Simulation summary

rhombohedral Ba₂AgN [R3m, No. 160] by r2SCAN+rVV10 -> EFG tensor eigenvalue Vzz for Ag 5.61 ×10²¹ V/m², quadrupole asymmetry parameter for silver 0.00, EFG tensor eigenvalue Vzz for N 0.48 ×10²¹ V/m², quadrupole asymmetry parameter for nitrogen 0.00, N NQCC (absolute value) 0.236 MHz, highest-frequency N NQR line 0.177 MHz
orthorhombic Ba₃Ag₂Au₃ [Cmcm, No. 63] by r2SCAN with the coupling to phonons -> γ (r2SCAN) 10.13 mJ/(mol K²)
TiTcSi [Pnma] by DFT (r2SCAN) -> K0 204 GPa
Na2ScSbSe4 [P2/m] by hybrid DFT (HSE06) -> computed band gap 1.8 eV
monoclinic Sr₃Ga₄Si₂ [C2/m, No. 12] by DFT (r2SCAN) -> elastic stiffness constant C46 -9.2 GPa
triclinic Zn₆VO₄(PO₄)₃ [P1, No. 1], p-type transport by r2SCAN+SOC (remark: The holes are so heavy that they may hop rather than move in bands, which the calculation assumes) -> Seebeck coefficient (1e+18 cm⁻³ doping, 900 K) 820 μV/K, Seebeck coefficient (1e+19 cm⁻³ doping, 900 K) 622 μV/K, Seebeck coefficient (1e+20 cm⁻³ doping, 900 K) 423 μV/K, Seebeck coefficient (1e+21 cm⁻³ doping, 900 K) 226 μV/K
hexagonal RbCd(CO₃)F [P-6c2, No. 188] by hybrid DFT (HSE06) -> computed smallest direct band-gap energy Eg,dir 5.00 eV, computed fundamental gap including spin–orbit effects 5.00 eV [measured: band gap 5.05 eV (powder, 295 K, UV-vis diffuse reflectance)]
tetragonal ZnAl₃ [P4/mmm, No. 123] by WC (remark: doubtful) -> average band velocity magnitude at EF 10.42 10⁵ m/s
tetragonal Mg₂GeSiAs₄ [I-4, No. 82] by SevenNet-l3i5 (machine-learned potential) -> G_VRH 18.96 GPa, polycrystalline Young's modulus (Hill) 51.25 GPa, C11 82.05 GPa, C12 51.76 GPa, C13 48.35 GPa, C33 63.59 GPa
cubic Ga₄Sb₃As [P-43m, No. 215], p-type transport by HSE06+SOC -> (S²σ/τ)_max at T = 600 K subject to abs(S) ≥ 100 μV/K 14 ×10¹⁰ W/(m K² s), (S²σ/τ)_max at T = 900 K subject to abs(S) ≥ 100 μV/K 29 ×10¹⁰ W/(m K² s)
tetragonal Ra₂PbO₄ [I4/mmm, No. 139] by DFT (r2SCAN) -> energy separation between the two highest valence bands 0.05 eV
orthorhombic HfGeS₄ [Cmc2₁, No. 36], at 300 K by r2SCAN+rVV10 -> 50% thermal conductivity accumulation frequency at 100 nm grain size 71 cm-1, 90% thermal conductivity accumulation frequency at 100 nm grain size 165 cm-1
orthorhombic indium monosulfide (InS) [Pnnm, No. 58], at 600 K by DFT (r2SCAN) -> median free path ℓ of the phonons that carry heat 48 nm, median group velocity of heat-carrying phonons 1.9 km/s, median lifetime of heat-carrying phonons 23 ps
tetragonal Pt₅GaSb [P4/mmm, No. 123] by DFT (r2SCAN) -> K0 203 GPa
monoclinic Ba₂AlTe₄ [P2₁/m, No. 11], n-type conduction by HSE06+SOC -> Seebeck coefficient (1e+18 cm⁻³ doping, 900 K) 1 μV/K, Seebeck coefficient (1e+19 cm⁻³ doping, 900 K) 1 μV/K, Seebeck coefficient (1e+20 cm⁻³ doping, 900 K) 1 μV/K, Seebeck coefficient (1e+21 cm⁻³ doping, 900 K) 6 μV/K
monoclinic Ba₃Sr₂CaPd₃Ag₃ [C2, No. 5], +2% biaxial strain in the (100) plane, other dimensions held by DFT-PBEsol -> density of states within about 0.4 eV of the Fermi energy 0.514 states/eV per atom, elastic strain energy 5.582 meV per atom, mean in-plane stress (negative in compression) 1.437 GPa